DFT results

crystal	space group	functional	E_f [eV atom⁻¹]	expt.
NaMoN2	Pbca	r2SCAN	-0.47	-
NH4Fe(SO4)2·2H2O	P1	r2SCAN+U+rVV10	-1.24	-
AuIn5Te8	P-42m	r2SCAN+rVV10	-0.38	-
NaGaSi2O6	C2/c	HSE06	-2.56	-
D022 TaPd3	I4/mmm	MS2	-0.50	formation enthalpy = -144.4 kJ/mol, or -0.3742 eV/atom (direct synthesis calorimetry at 1473 K)
SnCd3STe3	Pm	r2SCAN	-0.41	-
HoAsS	Pnma	r2SCAN	-1.80	-
BaCrV2O8	P-3m1	r2SCAN+U	-2.51	-